Pb₂SnCl₆ (P2₁/c) | r²SCAN+rVV10 | magnetization M 0.00 μB per atom
AgIn (P3m1) | PBE | formation energy from the elements 0.06 eV atom⁻¹
zinc selenide (Fm3̄m) | PBE | Fermi-surface average of v_F 4.942 10⁵ m/s
sodium yttrium sulfide (R3̄m), 1 GPa | PET-OMAD-S (machine-learned potential) (remark: without LO-TO splitting) | highest-frequency Γ mode without LO–TO splitting 289 cm⁻¹; vs measured: NaYS2 (R-3m) at ambient pressure: highest zone-centre phonon 279 cm⁻¹ (powder, Raman)